Simulation summary

As measured, unstrained CsLaS2 (α-NaFeO2 type, R-3m) has a = 4.306, c = 24.08 Å (X-ray diffraction). At the DFT (r2SCAN) level, CsLaS₂ (space group R-3m) ((11-20) plane strained biaxially by +0.8%) shows a lattice constant c of 24.45 Å, a density of 4.195 g/cm³, a mean distance to the nearest neighbour of 3.088 Å, a shortest distance from La to its first shell of neighbours of 2.926 Å, a longest distance from La to its first shell of neighbours of 2.941 Å and a strain normal to the (11-20) plane of -0.501 %.
According to HSE06+D3, H₂AsPZrO₆ (space group P3m1) (remark: doubtful: two programs disagree under rVV10) has a lattice constant c of 5.500 Å.
According to DFT (r2SCAN), LaRhNiSnSb (space group P4/nmm) ((100) plane strained biaxially by -2%) has a lattice constant c of 10.29 Å, a density of 8.896 g/cm³, a mean distance to the nearest neighbour of 2.672 Å, a shortest distance from La to its first shell of neighbours of 3.327 Å, a longest distance from La to its first shell of neighbours of 3.450 Å and a strain normal to the (100) plane of 1.748 %.
At the DFT-PBEsol level, Ti₂CuAl₂ (space group R3m) (remark: doubtful) shows a lattice constant c of 32.80 Å.
As measured, NaRhF6 (R-3) has a = 5.24, c = 14.62 Å (powder XRD). At the DFT (r2SCAN) level, NaRhF6 (space group R-3) (remark: doubtful) shows a lattice constant c of 14.66 Å.
At the DFT (r2SCAN) level, KClF₆ (space group R-3) (under uniaxial strain of +1.5% in the [11-20] direction) shows a lattice constant c of 7.094 Å, a density of 2.761 g/cm³, a mean distance to the nearest neighbour of 1.928 Å, a shortest distance from F to its first shell of neighbours of 1.795 Å, a longest distance from F to its first shell of neighbours of 1.797 Å and a mean transverse strain of -0.310 %.
In the lab, IrO2 (P42/mnm) shows a = 4.49, c = 3.14 Å (rutile) and a density of 11.66 g/cm³ (tetragonal). At the DFT (r2SCAN) level, IrO2 (space group P42/mnm) shows a lattice constant c of 3.161 Å, a density of 11.70 g/cm³, a mean distance to the nearest neighbour of 1.958 Å and a mean distance from Ir to its 6 nearest neighbours of 1.982 Å.